First-principles data

formula & space group & case & measured & functional & remark & result \\
\hline
monoclinic Cs$_{4}$IrO$_{4}$ & C2/m & - & - & r²SCAN & - & phonon contribution to the Helmholtz free energy (T = 50 K) 36 meV atom⁻¹; phonon contribution to the Helmholtz free energy (T = 100 K) 29 meV atom⁻¹; phonon contribution to the Helmholtz free energy (T = 200 K) 4 meV atom⁻¹; phonon contribution to the Helmholtz free energy (T = 298 K) -31 meV atom⁻¹; phonon contribution to the Helmholtz free energy (T = 600 K) -179 meV atom⁻¹; phonon contribution to the Helmholtz free energy (T = 1000 K) -433 meV atom⁻¹ \\
(210)-oriented orthorhombic TiNiSi surface & - & spin-paired calculation & - & r²SCAN & - & WF 4.61 eV \\
trigonal NaIrTl$_{2}$H$_{6}$ & P-3m1 & - & - & r²SCAN & - & band gap E$_{g}$ neglecting spin-orbit coupling (r2SCAN) 2.41 eV \\
monoclinic Sr$_{2}$P$_{2}$Se$_{6}$ & P2$_{1}$/c & - & - & r²SCAN and r²SCAN+rVV10 & - & static dielectric constant κ 9.2 \\
tetragonal Ba$_{2}$RhPt$_{4}$Sb$_{3}$ & P-4m2 & - & - & r²SCAN & - & Rh local moment 0.92 μ_B \\
hexagonal Ga$_{4}$TeSe$_{3}$ & P6$_{3}$mc & - & - & r²SCAN+rVV10 & - & average frequency weighted by the Ga partial VDOS 170 cm-1; average frequency weighted by the Te partial VDOS 117 cm-1; average frequency weighted by the Se partial VDOS 147 cm-1 \\
tetragonal Cs$_{2}$KNp$_{2}$S$_{7}$ & I4/mmm & - & - & r²SCAN+rVV10 & - & V$_{zz}$(Cs) 0.50 ×10²¹ V/m²; electric field gradient asymmetry η at the cesium nucleus 0.55; Cs quadrupolar coupling magnitude 0.041 MHz; highest zero-field quadrupole resonance frequency of the Cs nuclei 0.009 MHz; V$_{zz}$(K) -0.15 ×10²¹ V/m²; electric field gradient asymmetry η at the potassium nucleus 0.50 \\
(010)-oriented orthorhombic In$_{4}$AsP$_{3}$ surface & Amm2 & In$_{2}$AsP-terminated, with In$_{2}$P$_{2}$ beneath and, on the other side, In$_{2}$P$_{2}$-terminated, with In$_{2}$AsP beneath & - & r²SCAN+rVV10 & - & mean surface energy γ 0.80 J m⁻²; mean direction-averaged surface stress (tensile positive) 0.5 N/m \\
Mn3AuN & No. 115 & - & - & OFR2 & - & electronic density of states near the Fermi level (within about 0.4 eV) 0.625 states/eV per atom; maximum local spin moment 3.562 μ_B \\
monoclinic Rb$_{3}$HSe$_{2}$O$_{8}$ & C2/c & p-type carriers & - & r²SCAN+SOC & The holes are so heavy that they may hop rather than move in bands, which the calculation assumes & Seebeck coefficient at 300 K and a carrier concentration of 1e+18 cm⁻³ 717 μV/K; Seebeck coefficient at 300 K and a carrier concentration of 1e+19 cm⁻³ 519 μV/K; Seebeck coefficient at 300 K and a carrier concentration of 1e+20 cm⁻³ 322 μV/K; Seebeck coefficient at 300 K and a carrier concentration of 1e+21 cm⁻³ 138 μV/K \\
rhombohedral CrC$_{2}$O$_{4}$F$_{6}$ & R-3m & - & - & HSE & - & calculated E$_{g}$ (direct) 2.14 eV \\
BaSrHfZrO6 & P21 & - & - & r²SCAN & without LO-TO splitting & ω$_{max}$(Γ) 810 cm-1 \\
(100)-oriented cubic ZnIn$_{5}$O$_{8}$ surface & F-43m & - & - & r²SCAN & - & WF 3.76 eV \\
MgGeP2 & P-4m2 & - & - & HSE06+SOC & - & intrinsic Seebeck coefficient along the a axis at 600 K -334 μV/K; intrinsic Seebeck coefficient along the a axis at 900 K -218 μV/K; c-axis Seebeck coefficient α$_{c}$ (undoped, T = 600 K) -665 μV/K; c-axis Seebeck coefficient α$_{c}$ (undoped, T = 900 K) -490 μV/K \\
tetragonal Ac$_{3}$MoN$_{5}$ & I4/mcm & - & - & HSE & - & calculated band gap E$_{g}$ 1.51 eV \\
wurtzite AlN & P63mc & Ca on Al's site next to a vacancy of N & - & HSE & - & total magnetization for charge state q = +2 0 μ_B; total magnetization for charge state q = +1 1 μ_B; total magnetization for charge state q = 0 0 μ_B; total magnetization for charge state q = -1 1 μ_B; total magnetization for charge state q = -2 0 μ_B \\
trigonal SrPd$_{2}$InGa$_{2}$ & P-3m1 & - & - & r²SCAN & - & d$_{NN}$(Pd–Ga) 2.58 Å; d$_{NN}$(Pd–In) 2.81 Å; d$_{NN}$(Sr–Ga) 3.33 Å \\
rhombohedral Rb$_{2}$TiTeO$_{6}$ & R3 & - & - & HSE & - & calculated band gap E$_{g}$ 3.91 eV \\
cubic AuIn$_{2}$ & Fm-3m & +1.6% uniaxial deformation along [111] & - & GGA-PBEsol & without LO-TO splitting & ω$_{max}$(Γ) 120 cm-1 \\
Cd2B2O5 & P-1 & O vacancy, site 2i at 0.27 0.7 0.06 & - & r²SCAN with HSE06 band edges & further charges may be stable & no-phonon line energy for hole trapping by the defect in charge state 0 2.35 eV; Franck–Condon relaxation energy on hole trapping by the 0 charge state 1.25 eV; mean phonon energy of the q → q + 1 hole-capture transition with q = 0 60 meV; classical barrier for nonradiative hole capture in charge state 0 0.24 eV; photoluminescence peak energy for radiative recombination of a valence-band hole with the defect in charge state 0 1.10 eV; emission linewidth at 300 K for hole capture by the 0 charge state 0.71 eV \\
rhombohedral YHf$_{2}$Co$_{9}$ & R-3m & - & - & r²SCAN & - & g(E$_{F}$) 1.09 per eV per atom \\
rhombohedral Cu$_{3}$VTe$_{3}$S & R3m & for T = 300 K & - & r²SCAN & - & cubic anharmonic force as a percentage of the harmonic force at classical thermal displacements 19; percentage contribution of four-phonon processes to the scattering of heat-carrying phonons 10; percentage contribution of tunneling to thermal conductivity 1 \\
rhombohedral Zn$_{2}$Al$_{3}$InO$_{8}$ & R-3m & - & - & r²SCAN+D4 & - & E$_{form}$ -2.61 eV atom⁻¹ \\
A15 V$_{3}$Pd & - & - & band gap 0 eV (A15, a metal, no gap) & SCAN+rVV10 & - & calculated band gap E$_{g}$ 0.00 eV \\
Hg3ZnTe4 & P-43m & - & - & HSE06+D3 & - & calculated band gap E$_{g}$ 0.61 eV \\
monoclinic CaAsF$_{5}$ & P2$_{1}$/c & - & - & r²SCAN & - & d$_{NN}$(As–F) 1.76 Å; d$_{NN}$(Ca–F) 2.19 Å \\
Sr2RhIrO6 & C2/m & - & - & HSE & - & maximum magnitude of the atomic-sphere moment μ(Ir) 0.62 μ_B; maximum magnitude of the atomic-sphere moment μ(Rh) 0.33 μ_B; maximum magnitude of the atomic-sphere moment μ(O) 0.19 μ_B \\
HfS2 & R-3m & P on S's site, site 6c at 0 0 0.38 & - & DD-RSH-CAM & further charges may be stable & transition level (+3/-1) above E$_{v}$ 1.03 eV; transition level (+3/-1) below E$_{c}$ 1.02 eV \\
hexagonal MgS & P6$_{3}$mc & - & MgS (Fm-3m): highest zone-centre phonon 240 cm⁻¹ (infrared spectroscopy) & r²SCAN & without LO-TO splitting & ω$_{max}$(Γ) 419 cm-1 \\
monoclinic Na$_{3}$LiCr$_{2}$S$_{6}$ & C2/m & - & - & HSE & - & calculated band gap E$_{g}$ 0.00 eV \\
hexagonal BaAgP(10-12)/cubic NbRuSb(110) interface & - & - & - & r²SCAN+rVV10 & - & ideal work of separation 1.92 J m⁻²; shortest interatomic distance across the interface 2.57 Å; dipole potential step across the interface -1.19 eV \\
orthorhombic Zr$_{3}$AlGe$_{5}$ & Amm2 & - & - & r²SCAN & - & calculated band gap E$_{g}$ 0.00 eV \\